Computed values

compound  symmetry  case  theory  remark  result  experiment
SnMgAsP  Cc, monoclinic  -  r2SCAN+rVV10 and r2SCAN  -  electron Frohlich coupling 0.170; electron polaron binding 6.5 meV; electron polaron mass 0.13 m_e; hole Frohlich coupling 0.311; hole polaron binding 12 meV; mean longitudinal polar phonon 38 meV  -
BiLaCaSrO6  P-4n2, tetragonal  -  DFT-r2SCAN  -  electrons per atom (filled shells, La 5d) 1.1; band centre from the valence band top (filled shells, La 5d) -2.00 eV; electrons per atom (filled shells, La 4f) 0.2; band centre from the valence band top (filled shells, La 4f) -0.96 eV; electrons per atom (filled shells, Bi 6s) 0.9; band centre from the valence band top (filled shells, Bi 6s) -7.99 eV  -
Ge2Sn2TeSSe2  Cm  -  SevenNet-0 (machine-learned potential)  doubtful: it relaxed to a cell whose proportions differ from the given one's by over 8%  bulk modulus 17 GPa  -
AuAgTi6  Pm-3, cubic  1 + 1 superlattice  AM05  -  density of states within about 0.4 eV of the Fermi level 1.195 states/eV per atom  -
Bi3Sn2Cu  P3, trigonal  -  r2SCAN+rVV10  -  net magnetic moment 0.00 μB/atom  -
Sn3Ti5B  P6_3/mcm, hexagonal  -  DFT-r2SCAN  -  formation energy -0.54 eV/atom  -
Al3AgAs2Te2  P-4m2, tetragonal  -  r2SCAN + SOC  The undoped crystal's own electrons and holes change the coefficient by 10 μV/K or more up to 10¹⁸ per cm³ at 900 K, and the second set's often at heavier doping and lower temperature too. Those values hang on the gap, and on giving electrons and holes the same relaxation time. r2SCAN usually makes a gap too narrow. HSE06 gives these bands a gap of 1.46 eV  undoped conductivity over relaxation time (600 K) 0.00019 ×10¹⁸ per Ω m s; undoped conductivity over relaxation time (900 K) 0.013 ×10¹⁸ per Ω m s  -
CoGe  Pnma, orthorhombic  -  GW (G₀W₀@HSE06)  -  theoretical band gap 1.03 eV  CoGe (P213): band gap = 0 eV (metallic, no gap)
VHCl4  C2/c, monoclinic  -  DFT-HSE06  -  theoretical band gap 2.79 eV  -
hexagonal GeSb4Te7  P-3m1  Sb vacancy, site 2d at 1/3 2/3 0.15, in the growth that favours it most  r2SCAN+rVV10 with HSE06 band edges  -  formation energy with Fermi level at valence band top (charge 0) 0.15 eV; formation energy with Fermi level at valence band top (charge -1) 0.15 eV; formation energy with Fermi level at valence band top (charge -2) 0.15 eV; formation energy with Fermi level at valence band top (charge -3) 0.16 eV  -
Zn2MgY3  P4/mmm, tetragonal  -  DFT-r2SCAN  -  mean Bader charge (Y) 1.33 e; mean Bader charge (Mg) -0.65 e; mean Bader charge (Zn) -1.67 e  -
BiAsTeSe2  R3m, rhombohedral  -  r2SCAN + SOC  The undoped crystal's own electrons and holes change the coefficient by 10 μV/K or more up to 10¹⁸ per cm³ at 300 K, up to 10¹⁹ at 600 K and up to 10²⁰ at 900 K, and the second set's often at heavier doping and lower temperature too. Those values, of which some even have their sign reversed, hang on the gap, and on giving electrons and holes the same relaxation time. r2SCAN usually makes a gap too narrow. HSE06 gives these bands a gap of 0.24 eV  undoped Seebeck coefficient (300 K) -114 μV/K; undoped Seebeck coefficient (600 K) -52 μV/K; undoped Seebeck coefficient (900 K) -35 μV/K  -
CuPd3Y2Si4  P-4m2, tetragonal  -  DFT-r2SCAN  -  mean Bader charge (Y) 1.77 e; mean Bader charge (Pd) -1.34 e; mean Bader charge (Cu) -0.26 e; mean Bader charge (Si) 0.18 e  -
Nb2CuSr3O9  C2/m, monoclinic  -  r2SCAN+U+rVV10  -  largest atomic moment 0.74 μB; magnetisation 0.00 T; lead of parallel spins over the best other order -2 meV per magnetic atom  -
NiV2O10Se2  P-1, triclinic  -  r2SCAN+U shifted to the HSE06 gap  -  refractive index at 589 nm (at 45° from a) 2.18; refractive index at 589 nm (at 21° from c) 2.43; refractive index at 589 nm (at 32° from b) 2.48  -
Ru5TaY2Si2  P4/mbm, tetragonal  -  DFT-r2SCAN  metallic, and in good metals electrons carry most of the heat  bulk over shear modulus 1.86; longitudinal sound speed 6.04 km/s; transverse sound speed 3.38 km/s; mean sound speed 3.76 km/s; Debye temperature 443 K; minimum lattice thermal conductivity 1.1 W/(m K)  -
GaPd5P  P4/mmm, tetragonal  -  DFT-r2SCAN  has imaginary modes  most imaginary phonon frequency -20 cm-1; highest phonon frequency 343 cm-1  -
NiCoSi4  R-3m, rhombohedral  -  r2SCAN+DMFT at 600 K with a fixed double counting  -  magnetic ions' share of the states at the poorer edge of the gap by DMFT, taken as 0 if there is no gap or a wide band sets it 0.00 %  -
SiGeO4  P21  4 + 4 superlattice  DFT-HSE06  -  mean distance from Si to its 4 nearest neighbours 1.610 Å; mean distance from Ge to its 4 nearest neighbours 1.735 Å  -
TiGdBa3S6  R-3c, rhombohedral  -  r2SCAN+rVV10  -  band centre from the valence band top (filled shells, Ti 3d) -2.70 eV; electrons per atom (filled shells, S 3p) 5.1; band centre from the valence band top (filled shells, S 3p) -3.04 eV  -
Sn3Sc  Cmcm, orthorhombic  -  DFT-r2SCAN  -  states at the Fermi level 0.37 per eV per atom  -
NbPo2  R3m, rhombohedral  -  r2SCAN+rVV10  -  reflectance (450 nm) 45 %; reflectance (550 nm) 39 %; reflectance (633 nm) 37 %; reflectance (650 nm) 37 %  -
Li2BaSbH  Cmcm  -  DFT-r2SCAN  -  electron density of states mass 0.47 m_e; effective density of conduction states at 300 K 8e+18 per cm³; distance to the next conduction band 0.40 eV; hole mass 0.32 m_e; hole density of states mass 0.50 m_e; effective density of valence states at 300 K 8.8e+18 per cm³  -
HoTlS2  R-3m, rhombohedral  -  r2SCAN+rVV10  -  hole mass (in the ab plane) 0.62 m_e; hole mass (along c) 0.19 m_e  -